{"formula": "Mn2 Rh1", "sg": "Cmcm", "xc": "r²SCAN+rVV10", "magnetic moment [μB/atom]": 0.00}
{"formula": "Co1 Cu1 Ni1 S4", "sg": "Imma", "xc": "r²SCAN+rVV10", "magnetic moment [μB/atom]": 0.00}
{"formula": "RbAu3SnSi2Te6", "sg": "P3", "xc": "r²SCAN+rVV10", "magnetic moment [μB/atom]": 0.00}
{"formula": "TiP-type zirconium monophosphide", "xc": "r2SCAN", "magnetic moment [μB/atom]": 0.00}
{"formula": "discandium carbide", "sg": "P6₃/mmc", "xc": "r2SCAN", "magnetic moment [μB/atom]": 0.09}
{"formula": "Au3 Cs1", "sg": "R3̄m", "xc": "rev-vdW-DF2", "magnetic moment [μB/atom]": 0.00}
{"formula": "Al5 Co2 Ni1", "sg": "R3̄m", "xc": "PBEsol", "magnetic moment [μB/atom]": 0.39}
{"formula": "Re1 Tc1 Te4", "sg": "P1̄", "xc": "vdW-DF-cx", "magnetic moment [μB/atom]": 0.00}
{"formula": "Ag1 Ga1 Li2", "sg": "F4̄3m", "xc": "r2SCAN", "magnetic moment [μB/atom]": 0.00}
{"formula": "Ru2Si", "sg": "Pnma", "xc": "r2SCAN", "magnetic moment [μB/atom]": 0.00}
{"formula": "Zr6Fe7Al16", "sg": "Fm-3m", "xc": "r2SCAN", "magnetic moment [μB/atom]": 0.11}
{"formula": "Li1 Mn1 Ru2", "sg": "Fm3̄m", "xc": "LDA", "remark": "not the ground state", "magnetic moment [μB/atom]": 0.00}
{"formula": "Mn1 N4 V1 Zn3", "sg": "P1", "xc": "r2SCAN", "magnetic moment [μB/atom]": 0.00}
{"formula": "K2SnBi", "sg": "Pbcm", "xc": "r2SCAN", "magnetic moment [μB/atom]": 0.00}
{"formula": "S3 Se1 Sn1 V1", "sg": "P3m1", "case": "cell parameters taken from VPtS₃Se", "xc": "LDA", "magnetic moment [μB/atom]": 0.12}
{"formula": "K4 Nb2 O7", "sg": "C2/m", "xc": "r²SCAN0", "magnetic moment [μB/atom]": 0.00}
{"formula": "Np1 Pd7", "sg": "Fm3̄m", "xc": "r2SCAN", "magnetic moment [μB/atom]": 0.00}
{"formula": "Cr3Nb5Se20", "sg": "P1", "xc": "r²SCAN+rVV10", "magnetic moment [μB/atom]": 0.00}
{"formula": "zinc oxalate", "sg": "P2₁/c", "xc": "r2SCAN", "magnetic moment [μB/atom]": 0.00}
{"formula": "La1 Ni2 O4", "sg": "C2/c", "xc": "r²SCAN+U", "magnetic moment [μB/atom]": 0.43}
{"formula": "rock-salt uranium monoxide", "xc": "r²SCAN+rVV10", "magnetic moment [μB/atom]": 1.06}
{"formula": "Ge2 Rh2 U1", "sg": "I4/mmm", "case": "+2.4% [100] uniaxial strain", "xc": "HSE12s", "magnetic moment [μB/atom]": 0.00}
{"formula": "YCo4Ga", "sg": "F-43m", "case": "-1% uniaxial strain along [001]", "xc": "PBEsol", "magnetic moment [μB/atom]": 0.67, "lab value": "unstrained YCo4Ga (alloy, P6/mmm): saturation moment per atom 0.7167 μB (4 K, magnetisation to 9 T)"}
{"formula": "Gd7ScMo12O48", "sg": "Cm", "xc": "r2SCAN", "remark": "the magnetic order is undecided", "magnetic moment [μB/atom]": 0.10}